Simulation summary

ruthenium phosphide RuP₃ [#2]
functional: r²SCAN
average volume per atom: 15.3 Å^3/atom

zirconium indium hydride ZrInH [#187]
functional: r²SCAN
net magnetization: 0.00 Bohr magnetons per atom

Cs₂TiF₆ (caesium hexafluorotitanate) [#225]
functional: HSE
calculated Eg: 7.35 eV

NaCl-type caesium fluoride
functional: PET-MAD-S 1.6+D3(BJ) (machine-learned potential)
average volume per atom: 26.8 Å^3/atom
experiment: volume 27.11 Å³/atom (diffraction)

sodium gold oxide Na₃AuO₂ [#72]
functional: r²SCAN
mass density: 5.70 g cm⁻³
energy relative to the most stable decomposition products: -57 meV per atom
crystal binding energy relative to isolated atoms: 3.26 eV per atom

TaO(PO₄) (tantalum oxide phosphate) [#85], Hᵢ
functional: r2SCAN, against HSE06's band edges
distance of the deepest charge transition level from the closer band edge: 1.23 eV
Hi donor level below the CBM: 1.23 eV

cesium rhenium selenide Cs₂ReSe₄ [#62]
functional: r2SCAN+rVV10
maximum local magnetic moment: 0.52 μB
magnetisation μ0M: 0.05 T
absolute spin polarisation at the Fermi level: 100 %
min(E_non-FM) − EFM: 8 meV per magnetic atom

Zr₅Sb₃Se [#193]
functional: r2SCAN with the coupling to phonons
Sommerfeld constant γ from r2SCAN: 23.64 mJ/(mol K²)

Li3FePtO5 [C2/m]
functional: r2SCAN+U
maximum local magnetic moment: 3.98 μB
magnetisation μ0M: 0.00 T
min(E_non-FM) − EFM: -1 meV per magnetic atom

antifluorite Rb2Se [Fm-3m]
functional: PET-OMAD-S (machine-learned potential)
bulk modulus: 14 GPa

ThN₂Br₂ [#71]
functional: rev-vdW-DF2
mass density: 5.58 g cm⁻³
energy relative to the most stable decomposition products: 377 meV per atom

β-elemental tin, at 2 gigapascals
functional: MACE-MPA-0 (machine-learned potential)
wavenumber of the lowest-lying optical phonon at the Brillouin zone centre (negative if imaginary): 49.93 cm⁻¹

La₂RhIn₈ intermetallic [#123]
functional: isotropic Eliashberg theory in PBEsol
isotropic Migdal–Eliashberg critical temperature: 0.0 K

SbF₃ (antimony(III) fluoride) [#40]
functional: PBE+D3
formation enthalpy: -2.32 eV per atom
experiment: formation enthalpy -907 kJ/mol

Si: the Si(001) surface with 1 Ge and 3 H added, structure cc22c5
functional: PBEsol
net change in energy since the start: 0.29 eV

magnesium tin sulfide Mg₂SnS₄ [#139]
functional: DFT-LDA
mass density: 3.62 g cm⁻³
total DOS at the Fermi energy: 0.17 per eV per atom
experiment: Mg2SnS4 (orthorhombic, Pnma): density 3.237 g/cm³ (single crystal, calculated from X-ray cell)

face-centered cubic iridium
functional: PET-OMat-S (machine-learned potential)
average volume per atom: 14.5 Å^3/atom
experiment: volume 14.15 Å³/atom (diffraction)

NaMn2O4 [Pnma]
functional: r²SCAN
mass density: 4.66 g cm⁻³
energy relative to the most stable decomposition products: -14 meV per atom
crystal binding energy relative to isolated atoms: 4.79 eV per atom

antiperovskite Ca₃GeN
functional: r2SCAN+rVV10
remark: the magnetic order is undecided
maximum local magnetic moment: 0.26 μB
magnetisation μ0M: 0.05 T
absolute spin polarisation at the Fermi level: 44 %
min(E_non-FM) − EFM: 4 meV per magnetic atom

molybdite (molybdic oxide)
functional: r2SCAN+rVV10
formation enthalpy: -2.07 eV per atom
experiment: formation enthalpy -745.3 kJ/mol (298 K, Kubaschewski thermochemical tables)

Hf2CN [R-3m], +2% biaxial strain in the (11-20) plane
functional: DFT-LDA
calculated Eg: 0.00 eV

cesium zirconium tin telluride Cs₂ZrSnTe₄ [#10]
functional: r2SCAN+rVV10
mass density: 5.44 g cm⁻³
energy relative to the most stable decomposition products: 21 meV per atom
crystal binding energy relative to isolated atoms: 3.63 eV per atom
total DOS at the Fermi energy: 0.03 per eV per atom

ordered Hf₀.₇₅Zr₀.₂₅S₂ [#10], nanosheet, 2L
functional: PET-OMat-S+D3(BJ) (machine-learned potential)
cleavage energy: 0.43 J/m^2

Hf3TiNi2Si4 [Cm]
functional: r²SCAN
mass density: 8.98 g cm⁻³
crystal binding energy relative to isolated atoms: 6.05 eV per atom
total DOS at the Fermi energy: 0.56 per eV per atom

Hf4Zr4N [P-3m1]
functional: GGA-PBEsol
PBEsol temperature derivative of pressure at constant volume and 300 K: 2.53 MPa/K
magnitude of (∂P/∂T)_V at 300 K from PBEsol: 2.53 MPa/K

B2S2O9 [C2]
functional: r2SCAN+rVV10
static εr: 5.0

cesium rubidium oxide CsRbO [#216]
functional: HSE
calculated Eg: 2.73 eV

cesium palladium mercury iodide Cs₂PdHgI₆ [#139]
functional: GGA-PBEsol
remark: doubtful: it includes the strain energy of another functional's geometry
formation enthalpy: -0.97 eV per atom

K₂HBr [#123]
functional: GGA-PBEsol
remark: doubtful: the cell and its end members may not have kept one structure
excess enthalpy over a mechanical mixture of Fm-3m KBr and Fm-3m KH: 64.72 meV per atom

LuPd₂Al intermetallic [#225]
functional: GGA-PBE
mass density: 9.81 g cm⁻³
energy relative to the most stable decomposition products: 46 meV per atom
crystal binding energy relative to isolated atoms: 4.64 eV per atom
total DOS at the Fermi energy: 0.47 per eV per atom

rubidium barium chloride Rb₂BaCl₄ [#122]
functional: GGA-PBE
calculated Eg: 5.05 eV

La₃Sn intermetallic [#221]
functional: GGA-PBE
formation enthalpy: -0.48 eV per atom